First-principles data

BeK2SiH6 (P3m1) | G0W0 from r2SCAN | theoretical least direct gap by G0W0 with spin-orbit coupling 5.97 eV | theoretical excess of the least direct gap over the band gap by G0W0 with spin-orbit coupling 0.12 eV
CaMnP4O12 (C2/c) | r2SCAN+U shifted to the HSE06 gap | onset of direct absorption at 1 per μm 6.46 eV | theoretical onset above band gap 0.46 eV | onset of direct absorption at 10 per μm 8.38 eV | direct absorption at 589 nm 0.00 per μm | efficiency of an ideal solar cell 0.5 μm thick by direct absorption 0.0 %
Au(111) on YF3(001) (β-YF3 structure) | r2SCAN+rVV10 with HSE06 band edges | electron barrier 5.30 eV
AlNaGeO4 (Pna21) | r²SCAN | volume 13.8 Å³ per atom
PuAc2Ba3N6 (C2/m) | r²SCAN | sizes of spin moments (with spin-orbit coupling, Pu) 2.11 μB | net spin moment (with spin-orbit coupling) 1.89 μB per formula unit
ZrSnCl6 (R-3) | r2SCAN+rVV10 shifted to the HSE06 gap | onset of direct absorption at 1 per μm 3.19 eV | theoretical onset above band gap 0.10 eV | onset of direct absorption at 10 per μm 3.28 eV | direct absorption at 589 nm 0.00 per μm | efficiency of an ideal solar cell 0.5 μm thick by direct absorption 2.8 %
MoV2O8 (Cmm2), n-type carriers | r2SCAN + SOC (remark: The undoped crystal's own electrons and holes change the coefficient by 10 μV/K or more up to 10¹⁸ per cm³ at 900 K, and the second set's often at heavier doping and lower temperature too. Those values hang on the gap, and on giving electrons and holes the same relaxation time. r2SCAN usually makes a gap too narrow. HSE06 gives these bands a gap of 2.12 eV) | Seebeck coefficient at 300 K (doping 1e+18 per cm³) -566 μV/K | Seebeck coefficient at 300 K (doping 1e+19 per cm³) -369 μV/K | Seebeck coefficient at 300 K (doping 1e+20 per cm³) -189 μV/K | Seebeck coefficient at 300 K (doping 1e+21 per cm³) -73 μV/K
GeV2S7 (P-1) | r2SCAN+rVV10 | density 2.76 g/cm³ | energy above competing phases 141 meV/atom | cohesive energy 4.17 eV/atom
InAs0.1875P0.8125/In0.4375Al0.3125Ga0.25As interface on a (001) InP substrate | HSE06 + SOC | electron barrier from the first layer into the second 0.113 eV | hole barrier from the first layer into the second -0.186 eV | theoretical first layer's gap 1.166 eV | theoretical second layer's gap 1.094 eV
NbKAs2O8 (0 0 1) surface (P21/c) | r²SCAN | surface ionization energy 7.70 eV
Cd2GeSiAs4 (I-4) | r2SCAN+rVV10 | formation energy -0.16 eV per atom
EuAl3(BO3)4 (C2), at 300 K | r²SCAN | lattice thermal conductivity (a) 5.6 W/(m K) | lattice thermal conductivity (b) 5.1 W/(m K) | lattice thermal conductivity (c) 5.0 W/(m K)
F (R-3m), external pressure of 4 GPa | LC-ωPBE (remark: doubtful: the result may owe much to the strain of another method's geometry) | theoretical smallest direct gap 11.56 eV
Al2Ga2Nd (I4/mmm) | r²SCAN | interband ε2 (0.5 eV) 44 | interband ε2 (0.75 eV) 32 | interband ε2 (1 eV) 33 | interband ε2 (1.25 eV) 39 | interband ε2 (1.5 eV) 31 | interband ε2 (2 eV) 25
PbTlBr3 (R3c) | r2SCAN+rVV10 | mean Bader basin volume (Tl) 35.5 Å³ | mean Bader basin volume (Pb) 25.5 Å³ | mean Bader basin volume (Br) 41.0 Å³
alpha-MoSi2 | r²SCAN | shear modulus 196 GPa | Young's modulus 454 GPa | Poisson ratio 0.16 | density 6.30 g/cm³ | hydrostatic bulk modulus 219 GPa | universal anisotropy index 0.10; vs experiment: shear modulus = 166.5 GPa (tetragonal, sample density 6.041 g/cm3, about 97% dense), Young's modulus = 405 GPa (ceramic, approximately 5% porosity), Poisson's ratio = 0.15 (single crystal, ultrasonic pulse echo at room temperature), density = 6.2 g/cm³ (tetragonal, 293 K), bulk modulus = 191.8 GPa (tetragonal, sample density 5.991 g/cm3, about 96% dense)
Y3Mg3Ir2Ag (P-62m) | r²SCAN | nearest neighbours (Mg–Ag) 2.75 Å | nearest neighbours (Mg–Ir) 2.81 Å | nearest neighbours (Y–Ir) 3.00 Å
PuRb2O3 (C2/m) | r2SCAN shifted to the HSE06 gap | refractive index at long wavelengths 1.91 | electronic permittivity 3.65 | refractive index at 589 nm 1.99 | birefringence at long wavelengths 0.175 | birefringence at 589 nm 0.257 | Abbe number 9.7
Al6Cu3Ni2Pt (I4mm) | r²SCAN | elastic constant C33 198.9 GPa | elastic constant C44 111.5 GPa | Poisson's ratio (Hill average) 0.314
alpha-Al2O3, Ca substituting for Al neighboring Si substituting for Al (CaAl–SiAl) | HSE | net spin moment (charge 0) 0 μB
RbGeVTe3 (P21/m) | HSE | theoretical band gap 0.44 eV
WTaCa2O6 (P21/m) | r2SCAN+U | electron effective mass 2.80 electron masses
GaInAs2 (I-42d), In 3d5/2 core electrons | HSE | binding energy from the valence band top 441.30 eV
BiYO3 (R3c) | r²SCAN | formation energy -2.53 eV per atom